MACE-MPA-0 (machine-learned potential) run on Cd2HgZn2Se5 [R3m] (remark: without LO-TO splitting) finished: ω_max(Γ) = 211 cm^-1
derived from r2SCAN and from the RPA on formation and cohesion (on r2SCAN's orbitals) run on defect chalcopyrite HgGa2S4 finished: RPA correction to the DFT formation energy = -0.023 eV per atom
r2SCAN+D3(BJ) run on C9H8BrNO2 [P-1], at 6 GPa (remark: doubtful) finished: average electron effective mass = 3.57 mₑ
r2SCAN run on HfTi4Mn [C2/m] finished: net spin moment = 0.0 μB/atom
r2SCAN+rVV10 with HSE06 band edges run on Pm-3m CsPbF3(100) on I4/mmm Ca4Sb2O(001) finished: E_v(CsPbF3) - E_v(Ca4Sb2O) = -2.68 eV
r2SCAN run on NiMnVS4 [Imma] finished: elastic stiffness constant C44 = 51.6 GPa, elastic stiffness constant C55 = 46.3 GPa, elastic stiffness constant C66 = 33.4 GPa
PBEsol run on MgV2O5 [Cmcm], -1.2% uniaxial strain along [001] finished: computed energy gap = 0.6 eV
r2SCAN run on SrGaSiH [P3m1] finished: electron density-of-states effective mass = 0.99 mₑ, electron effective density of states (Nc) at 300 K = 2.5e+19 cm^-3, ΔE to next CB = 1.17 eV, effective mass (holes) = 0.55 mₑ, m*_DOS,h = 0.74 mₑ, effective density of states in the valence band at 300 K = 1.6e+19 cm^-3
r2SCAN run on Ca3Mg2Au2P4 [P-3m1] finished: DOS at the Fermi level (SOC included) = 0.014 per eV per atom
PBEsol run on AgTaSeS2 [Cmcm] finished: mixing energy relative to AgTaS3 and AgTaSe3 in the Cmcm structure = 22.67 meV/atom
r2SCAN+D3(BJ) run on Ga4TeSeS2 [P1] finished: ΔE_f = -0.7 eV per atom
r2SCAN run on WFe3Al2 [P4/mmm] finished: abs. cross section per particle volume (small sphere in water, 400–700 nm) = 14 μm²/μm³, abs. cross section per particle volume (small sphere in water, 700–1350 nm) = 4.2 μm²/μm³
HSE06 run on K2NaInAs2 [Ibam] finished: cell volume per atom = 30 Å³/atom; vs measured: volume = 29.26 Å³/atom (diffraction)
r2SCAN with HSE06 band edges run on Bi4Ta2O11 [P-1], Ta vacancy, site 2i at 0.41 0.2 0.69, in the growth that favours it most finished: defect formation energy at the valence band maximum (q = +3) = 3.47 eV, defect formation energy at the valence band maximum (q = +2) = 4.25 eV, defect formation energy at the valence band maximum (q = 0) = 6.19 eV, defect formation energy at the valence band maximum (q = -1) = 7.12 eV, defect formation energy at the valence band maximum (q = -2) = 8.62 eV, defect formation energy at the valence band maximum (q = -3) = 10.24 eV
r2SCAN run on Li4Pt2PbSn [P-4m2] finished: nearest-neighbour bond length d(Li–Pt) = 2.71 Å, nearest-neighbour bond length d(Pt–Sn) = 2.71 Å, smallest lithium–lithium separation d_min = 2.73 Å, nearest-neighbour bond length d(Li–Pb) = 2.79 Å
r2SCAN run on SrIr4In8 [I4/mmm] finished: average Bader charge of Sr = 1.36 e, average Bader charge of Ir = -1.11 e, average Bader charge of In = 0.39 e
HSE06 + spin-orbit coupling run on chalcopyrite In0.5Al0.5As [I-42d], electrons finished: Seebeck coefficient (1e+18 cm⁻³ doping, 300 K) = -196 uV/K, Seebeck coefficient (1e+19 cm⁻³ doping, 300 K) = -63 uV/K, Seebeck coefficient (1e+20 cm⁻³ doping, 300 K) = -49 uV/K
r2SCAN+rVV10 run on amorphous silicon calcium yttrium oxynitride (Si0.72Ca0.17Y0.11O0.562N0.809) (remark: a learned potential made the glass) finished: vibrational specific heat (harmonic, T = 500 K) = 0.833 J g⁻¹ K⁻¹, vibrational specific heat (harmonic, T = 600 K) = 0.884 J g⁻¹ K⁻¹
r2SCAN+rVV10 run on amorphous In0.67Ga0.14Zn0.11Al0.08Ox (remark: a learned potential made the glass) finished: mass density (ρ) = 6.34 g/cm³
PBE0 run on monoclinic ZrO2 [P21/c], C on O's site next to N on O's site (remark: C_O–N_O(+7) may not be converged; C_O(+6) may not be converged; a level of C_O–N_O may be missing) finished: E_bind (energy cost of separating the pair) for (C(O)–N(O))⁷⁺ formed from C(O)⁶⁺ + N(O)⁺ = 0.43 eV
r2SCAN+D3(BJ)-ATM+SOC run on Tl2MgSiS4 [I-42m] finished: average electron effective mass = 0.30 mₑ
r2SCAN run on Sr2Pt2In3Sn [Cm] finished: density of states at the Fermi level = 0.39 per eV per atom
r2SCAN run on zinc-blende InP, migration of the Ti interstitial, +2 charge state, unpaired electrons: 2 finished: barrier to long-range migration in 3D = 1.15 eV
r2SCAN run on SrZrAs2O8 [C2/m], at 12 GPa finished: minimum optical phonon frequency ω_min at the Γ point (imaginary modes negative) = -70.34 cm^-1, orientationally averaged electronic relative permittivity ε_r,∞ = 3.440, long-wavelength index of refraction (isotropic average) = 1.855